{"formula": "MoO(P2O7)", "sg": "C2/m", "xc": "r2SCAN+rVV10", "volume per atom [Å³/atom]": 12.0}
{"formula": "Si4As3NO2", "sg": "P1, triclinic", "xc": "DFT (PBEsol)", "volume per atom [Å³/atom]": 17.8}
{"formula": "KCuO2", "sg": "Cmcm, orthorhombic", "xc": "r2SCAN+U", "volume per atom [Å³/atom]": 17.3, "experiment": "volume = 17.39 Å³/atom (diffraction)"}
{"formula": "D1a WNi4", "case": "under biaxial strain of -3% in the (110) plane", "xc": "PET-OMAD-S (machine-learned potential)", "volume per atom [Å³/atom]": 11.0, "experiment": "unstrained WNi4 (I4/m): volume = 11.67 Å³/atom (diffraction)"}
{"formula": "Cs2TlMo3F12", "sg": "C2/m, monoclinic", "xc": "r2SCAN+U", "volume per atom [Å³/atom]": 19.3}
{"formula": "VCrGaN", "sg": "P63mc, hexagonal", "xc": "r2SCAN meta-GGA", "volume per atom [Å³/atom]": 11.7}
{"formula": "NiNp3O10", "sg": "P-1, triclinic", "xc": "r2SCAN meta-GGA", "volume per atom [Å³/atom]": 14.0}
{"formula": "rhodochrosite (MnCO3)", "sg": "R-3c, rhombohedral", "xc": "DFT (PBEsol)", "volume per atom [Å³/atom]": 10.0, "experiment": "volume = 10.32 Å³/atom (diffraction)"}